alpha-quartz-type GaAsO4 (P3121): theory against experiment

Lattice constant c. Calculations give 11.59 Å with B3LYP, 11.63 Å with GGA-PBE, 11.49 Å with PBE0, 11.67 Å with BEEF-vdW, 11.44 Å with r²SCAN, 11.3 Å with DFT-LDA, 11.49 Å with GGA-PBEsol, 11.49 Å with HSE, 11.4 Å with r2SCANh, 11.46 Å with MS2, 11.38 Å with r2SCAN+rVV10, 11.38 Å with HSEsol, 11.57 Å with rVV10 and 11.49 Å with vdW-DF3-opt2. In the lab it is 11.366 Å (293 K, diffraction) and 11.375 Å (α-quartz structure, 173 K, diffraction).

Formation energy. Calculations give -1.572 eV/atom with optB86b-vdW, -1.579 eV/atom with HSE, -1.35 eV/atom with RPBE, -1.531 eV/atom with GGA-PBEsol, -1.65 eV/atom with r²SCAN, -1.496 eV/atom with vdW-DF2, -1.589 eV/atom with HSE06+D3, -1.474 eV/atom with BEEF-vdW, -1.685 eV/atom with r2SCAN+rVV10, -1.349 eV/atom with revPBE, -1.478 eV/atom with revTPSS, -1.668 eV/atom with r2SCAN+D3, -1.777 eV/atom with DFT-LDA and -1.585 eV/atom with PBE0. Measurements give -240.6 kcal/mol, or -1.739 eV/atom (formation enthalpy, 298 K).

Lattice constant a. Calculations give 4.974 Å with SCAN, 5.088 Å with HSE, 5.009 Å with LAK, 5.108 Å with vdW-DF2, 5.085 Å with PBE0, 5.005 Å with GGA-PBEsol, 5.118 Å with BEEF-vdW, 4.929 Å with r2SCAN+rVV10, 4.947 Å with r2SCAN+D4, 4.896 Å with DFT-LDA, 5.115 Å with GGA-PBE, 4.983 Å with optB88-vdW, 4.999 Å with r²SCAN and 4.979 Å with revPBE+D3. Measurements give 5 Å (low quartz type), 4.993 Å (293 K, diffraction) and 4.986 Å (α-quartz structure, 173 K, diffraction).

C66. Calculations give 15.9 GPa with vdW-DF-cx, 18.3 GPa with revPBE, 18.7 GPa with RPBE, 16.4 GPa with r²SCAN, 18.2 GPa with HSE, 15.8 GPa with rev-vdW-DF2, 18.4 GPa with MS2, 19.2 GPa with BEEF-vdW, 16 GPa with optB88-vdW, 13.3 GPa with DFT-LDA, 15.3 GPa with vdW-DF3-opt2, 16.6 GPa with GGA-PBE, 14.8 GPa with GGA-PBEsol and 15.8 GPa with SCAN. Experiment gives 19.1 GPa (by Brillouin spectroscopy, on a single crystal), 19.12 GPa (single crystal, Brillouin spectroscopy) and 19.2 GPa (experiment quoted from Cambon et al.).

C11. Calculations give 54.9 GPa with r²SCAN, 53.8 GPa with rev-vdW-DF2, 59.2 GPa with BEEF-vdW, 54.6 GPa with PBE0, 53.6 GPa with optB86b-vdW, 51.3 GPa with DFT-LDA, 49.9 GPa with GGA-PBEsol, 54.7 GPa with HSE, 50.9 GPa with vdW-DF-cx, 55.2 GPa with revPBE+D3, 56.7 GPa with HSE06+D3, 53 GPa with vdW-DF3-opt2, 52.5 GPa with HSEsol and 52.5 GPa with GGA-PBE. Experiment gives 59.3 GPa (by Brillouin spectroscopy, on a single crystal) and 59.32 GPa (single crystal, Brillouin spectroscopy).

Heat capacity at 300 K. Calculations give 106.2 J/(K mol GaAsO4) with r²SCAN. Measurements give 118.26 J/(mol K) (heat capacity, 298 K).